First-principles data

CrMoP$_{2}$ [P-3m1], SL with (m, n) = (1, 1)
functional: HSEsol
volume per atom: 13 Å³ per atom

Sr7CoTi6Ir2O24 [P1]
functional: HSE06
volume per atom: 12 Å³ per atom

CrPd$_{2}$O$_{6}$ [C2/m], ferromagnetic order
functional: r2SCAN+rVV10
volume per atom: 11 Å³ per atom

CdZn$_{2}$Te$_{3}$ [C222$_{1}$]
functional: Stillinger-Weber (force field)
volume per atom: 30 Å³ per atom

CaPt$_{3}$P$_{2}$F$_{2}$ [P-1], ISPIN = 1
functional: r2SCAN
volume per atom: 16 Å³ per atom

SiC$_{2}$N$_{4}$ [Pn-3m], (001) in-plane biaxial strain of +3%
functional: WC
volume per atom: 21 Å³ per atom

HfTi$_{3}$N$_{4}$ [Cmmm]
functional: r2SCAN
volume per atom: 10 Å³ per atom

Cr$_{2}$Ga$_{3}$Si [Cmmm]
functional: r2SCAN
volume per atom: 16 Å³ per atom

MnAu$_{6}$ [P4/mmm]
functional: r2SCAN
volume per atom: 19 Å³ per atom

Cs3TaTe2S2 [Pnma]
functional: r2SCAN+rVV10
volume per atom: 41 Å³ per atom

YSc$_{5}$N$_{6}$ [C2/m]
functional: r2SCAN
volume per atom: 12 Å³ per atom

LaO$_{2}$ [Immm]
functional: r2SCAN
volume per atom: 16 Å³ per atom

La$_{2}$Te$_{3}$ [I-42d]
functional: r2SCAN+rVV10
volume per atom: 34 Å³ per atom

rock-salt MgS [Fm-3m]
functional: r2SCAN
volume per atom: 18 Å³ per atom
experimental value: volume 17.61 Å³/atom (diffraction)

sigma-phase Ta$_{2}$Al
functional: r2SCAN
volume per atom: 17 Å³ per atom

La2Mn2O3Te2 [I4/mmm], -2.4% biaxial strain in the (100) plane
functional: r2SCAN
volume per atom: 19 Å³ per atom

Ca$_{3}$ZnAl$_{3}$Sn$_{2}$ [P-62m]
functional: PBEsol
volume per atom: 23 Å³ per atom

C3H6N8O [P21/c], at 1 GPa
functional: r2SCAN+rVV10
volume per atom: 9 Å³ per atom
experimental value: C3H6N8O (P21/c) at ambient pressure: volume 9.62 Å³/atom (116 K, diffraction)

NaBS2 [R-3c]
functional: r2SCAN+rVV10
volume per atom: 20 Å³ per atom
experimental value: volume 20.65 Å³/atom (diffraction)

Cu$_{2}$HgSiSe$_{2}$S$_{2}$ [Fmm2]
functional: HISS
volume per atom: 21 Å³ per atom

Li8Sb2Se [Immm]
functional: r2SCAN
volume per atom: 18 Å³ per atom

BaSn$_{5}$ [P6/mmm]
functional: vdW-DF-cx
volume per atom: 29 Å³ per atom

Be$_{2}$CdZn$_{2}$S$_{5}$ [R3m], under 16 GPa
functional: r2SCAN
volume per atom: 16 Å³ per atom

Sc$_{2}$HfCo$_{2}$ [C2/c]
functional: r2SCAN
volume per atom: 18 Å³ per atom